Computed values

## Pt2CdSi (Pmmn, #59)
DFT-r2SCAN results
calculated band gap: 0.00 eV

## Pd3Cu4Au (P4/mmm, #123)
DFT-r2SCAN results
calculated band gap: 0.00 eV

## D024 TiPt3 (P63/mmc)
vdW-DF-cx results
calculated band gap: 0.00 eV

## VFe2Ni3 (P4/mmm, #123), biaxial ε∥ = +2.4%, (001) plane
v2-sregTM results
calculated band gap: 0.00 eV

## MgCdZnHgS4 (Pmm2, #25), at the lattice parameters of MgCdZnHgSe4
DFT-HSE06 results
calculated band gap: 1.80 eV

## In2BiSe3S (C2/m, #12)
DFT (LDA) results
calculated band gap: 0.00 eV

## SrCd2Sb2 (P-3m1, #164)
r2SCANh results
calculated band gap: 0.76 eV

## Zr2IClBr4 (Cm), Cm order with 67% unlike pairs
r2SCAN+D3(BJ) results
calculated band gap: 0.33 eV

## Zn5S2SeTe2 (R3m, #160)
B3PW91 results
calculated band gap: 1.65 eV

## Am5V2O12 (C2/m, #12)
DFT-HSE06 results
calculated band gap: 0.00 eV

## Pb4MgSeTe4 (I4/mmm)
DFT-HSE06 results
calculated band gap: 1.34 eV

## C9H11ClN6O2 (P21)
r2SCAN+rVV10 results
calculated band gap: 2.66 eV

## Na2Ga2GeS6 (Fdd2), on the r2SCAN structure
r2SCAN0 results
calculated band gap: 4.85 eV
observed: band gap = 3.1 eV

## SrLuCuTe3 (Cmcm)
an optimally tuned hybrid with spin-orbit coupling results
calculated band gap: 1.32 eV

## Ra4Pt5Cd (C2/m, #12)
DFT-PBEsol results
calculated band gap: 0.00 eV

## C9H21ClF3N3Si (R3c, #161)
r2SCAN+rVV10 results
calculated band gap: 5.73 eV

## C4H16Cl2CuN4O8 (P-1)
DFT-HSE06 results
calculated band gap: 3.97 eV

## Zn4AsPN6 (Cm, #8), (010) in-plane biaxial strain of +2%, no out-of-plane cell relaxation
HSE03 results
calculated band gap: 2.93 eV

## La2W4SiGe3C2 (I4mm, #107)
r2SCAN+SOC results
calculated band gap: 0.00 eV

## Y0.5La0.5CoO3 (Pnma), random alloy
DFT-HSE06 results
calculated band gap: 2.76 eV

## Y6NiGe2 (P-62m, #189)
vdW-DF3-opt1 results
calculated band gap: 0.00 eV

## Sr2Mg3O5 (Immm, #71), +1.6% axial strain along [001] at fixed cross-section
DFT-HSE06 results
calculated band gap: 3.29 eV

## TaNbCSe2, two-dimensional crystal, two monolayers stacked with a 180° twist, selenium above niobium
r2SCAN+D3(BJ) results
calculated band gap: 0.00 eV

## FeF4 (Cmmm, #65), uniaxial strain ε = +1.5% along [100]
DFT-r2SCAN results
remark: not the ground state
calculated band gap: 0.96 eV